Calculated properties

[r2SCAN] Co₃Ni₂ [P4/mmm], +2.25% biaxial strain in the (110) plane: total magnetic moment per atom = 1.38 μB per atom; vs expt.: unstrained Co0.6Ni0.4 (alloy, Fm-3m): saturation moment per atom 1.33 μB
[r2SCAN+U] Li₄Cr₃Ti₃Sn₂O₁₆ [Cm]: total magnetic moment per atom = 0.07 μB per atom
[r2SCAN] ZrTi2PdO [I4/mcm]: total magnetic moment per atom = 0.00 μB per atom
[r2SCAN] Ta4MoFe [P4/mmm]: total magnetic moment per atom = 0.00 μB per atom
[r2SCAN] CsAuSn15Te15 [P1]: total magnetic moment per atom = 0.00 μB per atom
[r2SCAN] HfTi₃N₅ [Cmcm]: total magnetic moment per atom = 0.00 μB per atom
[r2SCAN] Lu5Rh3 [P63/mcm]: total magnetic moment per atom = 0.07 μB per atom
[r2SCAN] PbOsO₄ [Cmcm]: total magnetic moment per atom = 0.00 μB per atom
[LDA+SOC] TiAl3-type VPt₃, +3% biaxial strain in the (100) plane: total magnetic moment per atom = 0.10 μB per atom; vs expt.: unstrained VPt3 (I4/mmm): saturation moment per atom 0.025 μB (4.2 K, high-field magnetization to 150 kOe)
[r2SCAN] Gd2Zn2O5 [Pm] (remark: the magnetic order is undecided): total magnetic moment per atom = 0.19 μB per atom
[vdW-DF-cx] Ni₅AuPd₂ [Cmmm]: total magnetic moment per atom = 0.47 μB per atom
[r2SCAN] MgHfB₄ [Immm]: total magnetic moment per atom = 0.00 μB per atom
[r2SCAN+rVV10] silver indium telluride [I4̄2d]: total magnetic moment per atom = 0.00 μB per atom
[r2SCAN] Ni₂GaSeS₂ [P1]: total magnetic moment per atom = 0.00 μB per atom
[r2SCAN] Ba₂TaO₄ [Pnma] (remark: the magnetic order is undecided): total magnetic moment per atom = 0.14 μB per atom
[HSE06] BeGa₂GeN₄ [Pmn2₁]: total magnetic moment per atom = 0.00 μB per atom
[PBEsol] RhFeNi2O6 [R3], R3 order with 50% unlike pairs (remark: doubtful): total magnetic moment per atom = 0.10 μB per atom
[r2SCAN+rVV10] Ca4YAsS4 [Immm]: total magnetic moment per atom = 0.00 μB per atom